Calculated properties

Q: What does r2SCAN+rVV10 give for Na₂MnGeSe₄ (I-4)?
A: The net magnetic moment is 0.0 μB/atom.

Task: estimate the HSE result for LaMn₂Sb₂ (P-3m1).
Answer: net magnetic moment 0.0 μB/atom

Task: estimate the GGA-PBEsol result for V₅Se₄ (I4/m).
Answer: net magnetic moment 0.0 μB/atom

Task: estimate the r²SCAN result for V2RuSi6 (C2).
Answer: net magnetic moment 0.0 μB/atom

Task: estimate the r2SCANh result for PbCu16Cd8Si7Te8S24 (Cm).
Answer: net magnetic moment 0.0 μB/atom

Task: estimate the r²SCAN result for Nb₅Mo₄Fe(101) (P4/mmm) (9.3 Å slab).
Answer: net magnetic moment 0.1 μB/atom

Task: estimate the r2SCAN+rVV10 result for Zn₂S₃ (Pna2₁).
Answer: net magnetic moment 0.0 μB/atom

Q: What does r2SCAN+rVV10 give for AuBSe₂ (I-42d)?
A: The net magnetic moment is 0.0 μB/atom.

Task: estimate the HSE06+D3 result for AgCuCdSiS₄ (Pc).
Answer: net magnetic moment 0.0 μB/atom

Task: estimate the r²SCAN result for LiH₂PO₃ (lithium dihydrogen phosphite) (Pna2₁).
Answer: net magnetic moment 0.0 μB/atom

Task: estimate the r²SCAN result for K₂Cd₂O₃ (P2₁/c).
Answer: net magnetic moment 0.0 μB/atom

Task: estimate the r²SCAN result for CuCdAlTe₃ (I-42d).
Answer: net magnetic moment 0.0 μB/atom

Q: What does vdW-DF2 give for Co₆NiGe₄ (P3m1)?
A: The net magnetic moment is 0.3 μB/atom.

Task: estimate the r²SCAN result for Sr₃Cu₂Fe₂O₅S₂ (I4/mmm).
Answer: net magnetic moment 0.0 μB/atom

Q: What does r²SCAN give for La₂Pd₁₁Ga₃Th₄O₁₀ (Cmcm)?
A: The net magnetic moment is 0.0 μB/atom.

Q: What does r2SCAN+U give for Mn₂FeF₈ (I-42m)?
A: The net magnetic moment is 0.4 μB/atom.

Q: What does r2SCAN+rVV10 give for Sc₂Be₃C₃ (P6₃/mmc)?
A: The net magnetic moment is 0.0 μB/atom.

Q: What does r²SCAN give for TlMnVSe₃ (Cmcm)?
A: The net magnetic moment is 0.0 μB/atom.

Task: estimate the r²SCAN result for Rh₃V₂O₁₀ (P2₁/c) (remark: the magnetic order is undecided).
Answer: net magnetic moment 0.1 μB/atom

Q: What does HSE give for BaSiAs₂ (I-42d)?
A: The net magnetic moment is 0.0 μB/atom.

Q: What does r²SCAN give for Mo₅TeO₁₆ (Pma2)?
A: The net magnetic moment is 0.0 μB/atom.

Q: What does PBEsol+SOC give for Ba2Mg4CoPt (Amm2) (1 + 1 superlattice)?
A: The net magnetic moment is 0.0 μB/atom.

Task: estimate the r²SCAN result for MgWSiO₆ (P312).
Answer: net magnetic moment 0.0 μB/atom

Task: estimate the HISS result for Pt₂NiAgCo₈ (P2/m) (-2% axial strain in the [010] direction).
Answer: net magnetic moment 1.5 μB/atom

Task: estimate the WC result for NiPt (Amm2).
Answer: net magnetic moment 0.5 μB/atom
As measured, Ni0.5Pt0.5 (alloy, Fm-3m) has a saturation moment per atom of 0.22 μB (average moment per atom).

Q: What does r2SCAN+U+rVV10 give for Cs₃NiCl₅ (P-1)?
A: The net magnetic moment is 0.0 μB/atom.

Task: estimate the r2SCAN+U result for NaTl₄Np₃O₁₂ (I4/mmm).
Answer: net magnetic moment 0.0 μB/atom

Q: What does r²SCAN give for SnMoO₄ (Cmmm)?
A: The net magnetic moment is 0.3 μB/atom.

Task: estimate the r²SCAN result for Ca₃MgNi₈ (R3m).
Answer: net magnetic moment 0.2 μB/atom

Q: What does r2SCAN+rVV10 give for BaBi₃ (C2/m)?
A: The net magnetic moment is 0.0 μB/atom.

Q: What does r²SCAN give for Li₃Sc₄Cr₃O₆(CO₃)₆ (P-1) (remark: the magnetic order is undecided)?
A: The net magnetic moment is 0.0 μB/atom.

Task: estimate the r²SCAN result for VCo₂Zn (Fm-3m).
Answer: net magnetic moment 0.0 μB/atom